Calculated properties

| Compound | Symmetry | System | Method | Remark | Result | experimental value |
|---|---|---|---|---|---|---|
| Rb3CuBr5 | Ibam | - | r²SCAN+rVV10 | - | valence band effective density of states N_v at 300 K 1.1e+20 cm⁻³; energy separation to the next valence band of the same spin 0.00 eV; absolute VBM↑–VBM↓ separation 0.12 eV | - |
| C15 GdPt₂ | - | - | DFT-r2SCAN | - | saturation magnetization 1.47 T; P(E_F) 15 % | saturation moment per atom = 2.26 μB |
| NiRu₃Ga₄ | Pmmm | - | DFT-r2SCAN | - | cell volume per atom 13 Å³ per atom | - |
| Mg₈SeSTe₆ | Pm | +2% uniaxial strain along [010] | PET-MAD-S 1.6+D3(BJ) (machine-learned potential) | - | energy relative to the unstrained structure 1.521 meV atom⁻¹; uniaxial stress (tension positive) 0.790 GPa | - |
| CoRh₇ | Fm3̄m | - | DFT-r2SCAN | not the ground state | lowest zone-center optical phonon frequency (negative if imaginary) 117.7 1/cm | - |
| YAlO₃ | Pnma | - | r²SCAN+rVV10 | - | incompressibility 213 GPa | bulk modulus = 192 GPa (isothermal equation of state from diffraction to 8.8 GPa) |
| tetragonal BaO2 | I4/mmm | - | RS-DDH | - | computed energy gap 4.8 eV | - |
| Ca₃As₂P | P6̄2m | - | DFT-r2SCAN | - | cell volume per atom 26 Å³ per atom | - |